According to r2SCAN+rVV10, KCuTiTeSe₂ (space group Cmcm) has a DOS(E_F) (with SOC) of 0.13 per eV per atom. At the r2SCAN meta-GGA level, B2 IrAl (space group Pm3̄m) shows a Fermi-level DOS projected onto Ir 5d orbitals (per eV per Ir atom) of 0.28 and a Fermi-level DOS projected onto Al 3p orbitals (per eV per Al atom) of 0.063. According to r2SCAN+rVV10, La₅PtTe₄ (space group I4/mmm) has a bulk modulus B of 60 GPa. At the r2SCAN meta-GGA level, Sc₈Rh (space group I4/mmm) shows a magnetic moment per atom of 0.05 μB per atom. According to r2SCAN meta-GGA, the (001) surface plane of LaNiAl₆ (space group P4/mmm) (spin-paired calculation) has an electron work function of 3.24 eV. At the r2SCAN meta-GGA level, NiPd₆In (space group P4/mmm) shows a V/N of 15.0 Å3/atom. According to r2SCAN meta-GGA, Nb₄Ni₂C (space group Fd3̄m) has a phonon free energy at 50 K of 45 meV per atom, a phonon free energy at 100 K of 43 meV per atom, a phonon free energy at 200 K of 28 meV per atom, a phonon free energy at 298 K of 5 meV per atom, a phonon free energy at 600 K of -108 meV per atom and a phonon free energy at 1000 K of -316 meV per atom. According to r2SCAN meta-GGA, Na3LiTh2S6 (space group C2/m) has a computed smallest direct gap including spin–orbit coupling (SOC) of 3.25 eV. At the r2SCAN meta-GGA level, NbPd₄Pt₄ (space group I4/mmm) shows a modulus of rigidity (G) of 74.9 GPa, a Young's modulus (Y) of 202 GPa, a Poisson's ratio ν of 0.35, a density of 15.7 g/cm³, an inverse volume compressibility of 228 GPa and a universal elastic anisotropy (A_U) of 0.78. According to r2SCAN+rVV10, GeVSe₄ (space group P2/m) has a Fermi-level DOS projected onto Ge 4s orbitals (per eV per Ge atom) of 0.074, a Fermi-level DOS projected onto Ge 4p orbitals (per eV per Ge atom) of 0.062, a Fermi-level DOS projected onto V 3d orbitals (per eV per V atom) of 1.42 and a Fermi-level DOS projected onto Se 4p orbitals (per eV per Se atom) of 0.38. According to r2SCAN meta-GGA, Sc₂MgAu₄Al (space group R3̄m) has an ε_2^inter(0.5 eV) of 124, an ε_2^inter(0.75 eV) of 59, an ε_2^inter(1 eV) of 33, an ε_2^inter(1.25 eV) of 20, an ε_2^inter(1.5 eV) of 13 and an ε_2^inter(2 eV) of 7.7. According to r2SCAN+rVV10, RhBi4 (space group Ia-3d) has a mean Rh Bader volume of 19.6 Å3 and a mean Bi Bader volume of 30.4 Å3. According to r2SCAN meta-GGA, K₂PdH₄ (space group I4/mmm) has a largest phonon frequency in the Brillouin zone of 1882 1/cm, a phonon band center of 623 1/cm, a Θ_D from the first moment of the phonon DOS of 1196 K, a width of the largest phonon bandgap of 666 1/cm, a zero-point energy of 115.9 meV per atom and a constant-volume specific heat capacity at 298 K of 0.555 J g⁻¹ K⁻¹. According to r2SCAN meta-GGA, LiCaP (space group P-6m2) has a formation energy per atom of -1.04 eV/atom. According to r2SCAN meta-GGA, Li4ZnCl6 (space group Cc) has a mean Li Bader volume of 3.9 Å3, a mean Zn Bader volume of 12.1 Å3 and a mean Cl Bader volume of 35.2 Å3. According to r2SCAN meta-GGA, Rb2CdSiO4 (space group C2221) has a V/N of 16.4 Å3/atom. In experiments on it, the volume is 16.46 Å³/atom (diffraction).